rhombohedral Nb3TaSe8 [R-3m, No. 166] by rev-vdW-DF2 -> average DOS within approximately ±0.4 eV of the Fermi level 0.542 states/eV per atom
orthorhombic Sb2Se3 [Pnma], interstitial H by DFT-HSE06 -> transition level (+/−) above E_v 1.04 eV, transition level (+/−) below E_c 0.40 eV
orthorhombic Ru2Ge3 (100), Ge termination above Ge and Ru, from the bulk band edges by DFT-r2SCAN -> surface ionization potential (IP) 4.72 eV
HfO2 [Pca21], La on Hf's site next to Sc on Hf's site by DFT-HSE06 (remark: the host may rearrange around La_Hf–Sc_Hf(0)) -> transition level (0/2−) above E_v 1.32 eV, transition level (0/2−) below E_c 4.76 eV
hexagonal BeLa3SbS7 [P6_3, No. 173] by DFT-r2SCAN -> electron effective mass 2.30 m_0
monoclinic Ni8Ge2Sb [C2/m, No. 12] by DFT-r2SCAN -> interband contribution to ε_2 at 3 eV 9.5, interband contribution to ε_2 at 5 eV 9.5
FeSi-type GaPt by DFT-r2SCAN -> reflectivity (450 nm) 51 %, reflectivity (550 nm) 54 %, reflectivity (633 nm) 46 %, reflectivity (650 nm) 47 %
triclinic C22H32CdN12O10 [P-1, No. 2] by DFT-HSE06 -> calculated minimum vertical gap between the valence and conduction bands 3.85 eV, bandgap calculated with spin–orbit coupling (SOC) 3.82 eV
triclinic Al3GaO6 [P-1, No. 2], F dopant on an O site, Wyckoff position 2i (0.12, 0.83, 0.67), at the chemical potential limit that most favours the defect by r2SCAN with HSE06 band edges (remark: further charges may be stable) -> formation energy at the VBM for charge state +1 -2.56 eV, formation energy at the VBM for charge state -1 7.93 eV
Ta3NbGa2B2 [P3m1] by DFT-r2SCAN -> unscreened Drude plasma energy 3.74 eV, lowest plasmon frequency 20.32 eV, solar absorptance of an opaque sample 49 %, VLT (10 nm film) 26 %, spectral extent of optical hyperbolicity 0.00 eV, absorptive part ε_2 of the interband dielectric function averaged from 800 to 2500 nm 26
cubic MnCrTaTi [F-43m, No. 216] by DFT-r2SCAN -> interband contribution to ε_2 at 0.5 eV 26, interband contribution to ε_2 at 0.75 eV 18, interband contribution to ε_2 at 1 eV 10, interband contribution to ε_2 at 1.25 eV 13, interband contribution to ε_2 at 1.5 eV 16, interband contribution to ε_2 at 2 eV 22
Na3Mn2TaSe6 [C2/m] by DFT-r2SCAN -> energy separation to the next valence band of the same spin 0.38 eV
orthorhombic SrMnO4B [Pnma, No. 62] by r2SCAN+U (remark: without LO-TO splitting) -> maximum zone-center phonon frequency (no LO-TO splitting) 1306 cm⁻¹
cubic CoIrZrMg [F-43m, No. 216], +3% biaxial (110) strain at constant perpendicular cell length by DFT-PBEsol -> min. optical phonon freq. at Γ (imag. as negative) 144.6 cm⁻¹
NiSi2(111) (Fm-3m)/GaAs(110) (F-43m) by r2SCAN+rVV10 with HSE06 band edges (remark: this method failed a lab check: a barrier's change between two metals on one substrate) -> n-type Schottky barrier height 0.657 eV, p-type Schottky barrier height 0.649 eV
tetragonal RhNi2Ge [P4/mmm, No. 123] by DFT-r2SCAN -> interband contribution to ε_2 at 3 eV 13, interband contribution to ε_2 at 5 eV 7.6
orthorhombic Al3Cu2PdZrHf2 [Amm2, No. 38] by DFT-r2SCAN -> elastic modulus c11 214 GPa, elastic modulus c12 109 GPa, elastic modulus c13 110 GPa, elastic modulus c22 233 GPa, elastic modulus c23 85.8 GPa, elastic modulus c33 235 GPa
orthorhombic AlMgLa [Imma, No. 74] by DFT-r2SCAN -> reflectivity (450 nm) 62 %, reflectivity (550 nm) 67 %, reflectivity (633 nm) 68 %, reflectivity (650 nm) 66 %
BaTi0.476Sn0.524O3 [Pm-3m], random alloy by DFT-r2SCAN -> mixing enthalpy -2.7 meV per atom, regular-solution coefficient of the mixing energy -0.054 eV per shared site, mass per unit volume 6.64 g/cm³, deviation from Vegard's law, (V − V_Vegard)/V_Vegard 0.5 %
orthorhombic silicon diarsenide [Pbam, No. 55] by r2SCAN+rVV10 -> atomic volume 23.2 Å³ per atom; vs measured: SiAs2 (Pa-3): volume 18.21 Å³/atom (diffraction)
triclinic GaSc2YN4 [P1, No. 1], P1 site ordering, fraction of unlike pairs = 54% by MACE-MPA-0 (machine-learned potential) -> E_form -1.33 eV atom⁻¹
monoclinic CASN [P2_1, No. 4] by DFT-r2SCAN -> constant-volume specific heat (Cv, 298 K) 0.696 J/(g K)
trigonal SnMnGeCl6 [P-31c, No. 163] by r2SCAN+U+rVV10 -> calculated minimum vertical gap between the valence and conduction bands 2.76 eV, bandgap calculated with spin–orbit coupling (SOC) 2.58 eV
trigonal CrPbKF6 [P-31c, No. 163] by r2SCAN + spin-orbit coupling -> magnetocrystalline anisotropy energy per unit volume -0.012 MJ/m³, magnetocrystalline anisotropy (MCA) -0.010 meV per magnetic atom, spin contribution to the magnetization 0.24 T
tetragonal Hf3Ge2 [P4/mbm, No. 127] by PBEsol + spin-orbit coupling -> phonon energy at 50% accumulation of the 77 K electrical resistivity 12 meV
monoclinic C6H6CuN2O4 [C2/c, No. 15] by r2SCAN+rVV10 -> convex hull distance ΔE_hull 245 meV per atom, cohesive energy per atom 4.91 eV atom⁻¹, mass per unit volume 2.11 g/cm³
cubic gadolinium aluminate [Ia-3, No. 206] by DFT-r2SCAN (remark: the magnetic order is undecided) -> total magnetic moment per atom 0.70 Bohr magnetons per atom
tetragonal ZrPt8 [I4/mmm, No. 139] by DFT-r2SCAN -> atomic volume 15.7 Å³ per atom
orthorhombic tungsten trioxide [Pbcn, No. 60] by r2SCAN+rVV10+SOC -> atomic volume 13.1 Å³ per atom; vs measured: WO3 (P21/c): volume 13.22 Å³/atom (diffraction)
monoclinic Zn2Cd3STe4 [Cm, No. 8] by DFT-PBEsol -> directionally averaged hole effective mass (harmonic mean) 0.168 m_0
SrSb2F10 [Cc] by r2SCAN+rVV10 -> elastic modulus c44 18.4 GPa, elastic modulus c55 10.9 GPa, elastic modulus c66 2.1 GPa, elastic modulus c15 -6.2 GPa, elastic modulus c25 -4.0 GPa, elastic modulus c35 1.1 GPa
trigonal VTaBaO6 [P3, No. 143] by DFT-r2SCAN -> hole effective mass in the ab plane 2.4 m_0, effective hole mass along the crystallographic c axis 2.8 m_0